Computed values

NaCl-type CaS | GW (G0W0@PBE) | calculated Eg: 4.10 eV; vs experimental value: band gap = 4.41 eV
Mg-Au compound MgAu3 (#139) | r²SCAN | density: 14.79 g/cm^3 | energy above the convex hull of competing phases: 5 meV/atom | cohesive energy per atom: 3.40 eV atom⁻¹ | DOS at the Fermi level: 0.24 per eV per atom
CaO2 (calcium oxide) (#205) | r²SCAN | density: 3.02 g/cm^3 | cohesive energy per atom: 4.68 eV atom⁻¹; vs experimental value: CaO2 (I4/mmm): density = 3.23 g/cm³
AuBr (P42/ncm), sheet, 3 layers | r2SCAN+D3(BJ) | cleaving energy: 0.28 J m-2
Ta-V-W compound TaVW2 (#123), on the lattice of TaNbW2 | PBEsol | in-plane ρ0 × λ (⊥ c): 6.131 10⁻¹⁶ Ω m² | product of resistivity and electron mean free path along the c direction: 6.231 10⁻¹⁶ Ω m²
Na3VO4 (sodium vanadium oxide) (#31) | r²SCAN | density: 2.60 g/cm^3 | cohesive energy per atom: 4.75 eV atom⁻¹; vs experimental value: Na3VO4 (cubic): density = 2.722 g/cm³
Li-Au-Al compound LiAuAl2 (#225) | r²SCAN | density: 7.19 g/cm^3 | cohesive energy per atom: 3.43 eV atom⁻¹ | DOS at the Fermi level: 0.17 per eV per atom
AsNbSi (#129), -2% biaxial strain in the (001) plane | PBEsol (remark: doubtful) | ab-plane electron-phonon resistivity at 300 K: 26.57 μΩ-cm | c-axis resistivity due to electron-phonon scattering at 300 K: 44.64 μΩ-cm | e-ph coupling constant: 0.153 | electron mean free path at 300 K: 18.37 nm; vs experimental value: unstrained AsNbSi (P4/nmm): resistivity = 410 μΩ cm (300 K)
BaLaLuO4 (barium lanthanum lutetium oxide) (#62) | HSEsol | calculated Eg: 5.11 eV
zinc-blende CdS | PBEsol (remark: doubtful) | mean coefficient of linear thermal expansion at T = 300 K: 3.744 10⁻⁶/K; vs experimental value: CdS (wurtzite, P63mc): linear thermal expansion coefficient = 4 10⁻⁶/K
rock-salt FNa (#225) | PBE | V/N: 12.9 Å^3/atom; vs experimental value: volume = 12.49 Å³/atom (341 K, diffraction)
Fe6PSi2 (#189) | PBE | density: 6.81 g/cm^3 | cohesive energy per atom: 5.06 eV atom⁻¹ | DOS at the Fermi level: 0.70 per eV per atom
C2Ni6SScTe (#6) | PBEsol (remark: doubtful: the cell and its end members may not have kept one structure) | mixing energy relative to ScNi6C2Te2 and ScNi6C2S2 in the Pm structure: 1.673 meV/atom
calcite CCaO3 | PBEsol | lowest optical phonon frequency at Γ (imaginary shown as negative): 98.26 cm⁻¹ | directionally averaged lattice thermal conductivity κL at 300 K: 3.031 W/m-K | in-plane (⊥ c) lattice thermal conductivity at 300 K: 3.006 W/m-K | κL along the c axis at 300 K: 3.082 W/m-K | mean κ_lat of the monoisotopic crystal at T = 300 K: 3.041 W/m-K; vs experimental value: thermal conductivity = 3.57 W/(m K) (calcite, polycrystal, 298 K, average over crystal orientations), thermal conductivity = 3.52 W/(m K) (calcite, in the basal plane, 300 K), thermal conductivity = 5.39 W/(m K) (calcite, single crystal, along c, 273 K)
PrCo2Ga6 (P4/mmm) | r²SCAN | E_form: -0.31 eV atom⁻¹
BeO4S (#82), +2% biaxial strain in the (001) plane | LDA | V/N: 11.6 Å^3/atom; vs experimental value: unstrained BeO4S (I-4): volume = 11.59 Å³/atom (diffraction)